DFT results

At the r²SCAN level, Mn2PtO6 (P42/mnm, #136) shows a calculated minimum direct band gap of 0.82 eV.

According to HSE06+D3, ScSeBr (Cmcm) has a calculated electronic band gap of 2.25 eV.

According to PET-MAD-S 1.6 (machine-learned potential), CsCl-type RbBr (Pm-3m, #221) has a ΔEf of -2.08 eV atom⁻¹. As measured, RbBr (cubic, Fm-3m) has a formation enthalpy of -394.6 kJ/mol (298 K).

At the GGA-PBE level, Cs4PbSe3 (Amm2) shows a magnetic moment of 0.00 μB/atom.

According to GGA-PBEsol, Cu3Tl2In2Ga8 (I4/mmm, #139) has a calculated density of 7.93 g/cc and a D(EF) of 0.34 per eV per atom.

At the r²SCAN level, the (110) rutile-type ZnF2 surface (film 13.6 angstroms in thickness) shows a calculated direct band gap of 3.743 eV. Experiment gives bulk ZnF2 (P42/mnm) a band gap of 7.0 eV.

According to WC, LaCu2 (P6/mmm, #191) has a density of electronic states g(E) within roughly 0.2 eV on either side of the Fermi level of 0.586 states/eV per atom, a mean Fermi velocity ⟨vF⟩ of 5.638 10⁵ m/s, an elastic stiffness coefficient c12 of 87.81 GPa and an elastic stiffness coefficient c13 of 60.54 GPa.

According to r²SCAN+rVV10, CrTeCl (I41md, #109) has a calculated density of 4.83 g/cc, a formation energy ΔEcp relative to the most competing phases of 22 meV per atom and an E_coh of 3.46 eV atom⁻¹.

According to PET-OMat-S (machine-learned potential), ZrCoBi (F-43m, #216) has a ΔEf of -0.42 eV atom⁻¹.

According to r²SCAN+D4, P8S19 (R3, #146) has a calculated density of 1.77 g/cc and a formation energy ΔEcp relative to the most competing phases of 177 meV per atom.

According to r²SCAN, GdNb2B2H4 (Cmmm) has a maximum on-site magnetic moment of 6.89 μB, a magnetisation μ0M of 0.00 T, a Fermi-level spin polarization magnitude of 0.0 % and a lowest energy among non-FM spin configurations, referenced to FM of -5.5 meV per magnetic atom.

According to r²SCAN, NaPtGe3 (I4mm, #107) has an atomic volume of 19.9 Å^3/atom.

According to rSCAN, cubic Rb2Se has a calculated direct band gap of 2.435 eV.

At the a hybrid's calculation of manganese's light (HSE06 ΔSCF on r²SCAN+U's structure, scaled to measurement) level, Ba2CaC6O6N6 (R-3, #148) shows an Eem(Mn²⁺) of 2.06 eV.

According to HSE, PbCl2 (P42/mnm, #136) has a calculated electronic band gap of 3.92 eV. In experiments on PbCl2 (orthorhombic, Pnma), the band gap is 4.86 eV (5 K, from n=1 and n=2 excitons, assumed hydrogenic, exciton series).

According to r²SCAN, CeMg2Si2 (P4/mmm, #123) has a calculated density of 3.88 g/cc, a formation energy ΔEcp relative to the most competing phases of -12 meV per atom, an E_coh of 3.83 eV atom⁻¹ and a D(EF) of 0.57 per eV per atom.

At the r²SCAN level, MnTeO4 (Cm, #8) shows a calculated density of 5.84 g/cc, a formation energy ΔEcp relative to the most competing phases of 130 meV per atom, an E_coh of 4.23 eV atom⁻¹ and a D(EF) of 0.12 per eV per atom.

According to PBEsol0, zinc-blende GaP (F-43m) (-1.5% biaxial strain in the (001) plane) has a calculated electronic band gap of 2.70 eV. As measured, GaP (F-43m) has a band gap of 2.3 eV (p-type).

According to r²SCAN, ZrF4 (I41/amd, #141) (NM calculation) has an atomic volume of 12.1 Å^3/atom. Experiment gives ZrF4 (P42/m) a volume of 12.04 Å³/atom (293 K, diffraction).

At the r²SCAN level, double perovskite La2MgZrO6 shows a calculated electronic band gap of 4.79 eV.

At the Boltzmann equation in r²SCAN level, LiBO2 (I-42d, #122) (temperature: 300) shows a mean phonon thermal conductivity at 300 K calculated with the r2SCAN functional of 35.22 W/m-K, a minimum principal component of κph(300 K) from the BTE at the r²SCAN level of 33.95 W/m-K, a mean relative phonon linewidth at 300 K (r2SCAN) of 0.8 % and a Wigner coherence term as a fraction of the total lattice thermal conductivity at 300 K (r2SCAN, Boltzmann transport) of 1 %.

At the r²SCAN level, NiWMoAl (F-43m, #216) shows a longitudinal wave velocity of the polycrystalline aggregate of 5.338 km/s, a polycrystalline shear wave velocity of 2.417 km/s and a Debye temperature from elastic constants of 334.6 K.

According to GGA-PBE, YGa2 (P6/mmm, #191) (at 2 GPa) has an atomic volume of 20.7 Å^3/atom. Measurements on YGa2 (P6/mmm) at ambient pressure find a volume of 21.05 Å³/atom (diffraction).

At the HSE level, Ba2AgO3 (Immm, #71) shows an atomic volume of 18.1 Å^3/atom.

According to r²SCAN, BaYCuTe2S (Cmcm, #63) has an atomic volume of 28.1 Å^3/atom.

According to PBEsol+DMFT at 600 K, Sr3CoO4 (C2/c, #15) (double counting: following, kelvin: 600) has a share of the density of states projected onto magnetic ions at the poorer gap edge in dynamical mean-field theory (0 if there is no gap or a wide band sets it) of 58 %.

According to r²SCAN, Sc2TaMoC4 (Imma, #74) has a magnetic moment of 0.00 μB/atom.

At the GGA-PBEsol level, PbSn2 (Fm-3m, #225) (lattice parameters set to PtSn2 values) shows a mean nearest-neighbor separation of 2.796 Å and an average distance from the Pb site to its 8 nearest neighbors of 2.796 Å.

At the r²SCAN level, YRuGe (P4/nmm, #129) shows a magnetic moment of 0.00 μB/atom.

According to r²SCAN, skutterudite-type NiSb3 has a magnetic moment of 0.00 μB/atom.

According to HSE06@PBE, SrGaSnH (P3m1) (+0.8% biaxial strain in the (0001) plane) has a calculated direct band gap of 1.126 eV.

According to r²SCAN+rVV10, Ag5SbSe4 (Cmc21, #36) has a calculated density of 7.11 g/cc, a formation energy ΔEcp relative to the most competing phases of 10 meV per atom and an E_coh of 3.10 eV atom⁻¹.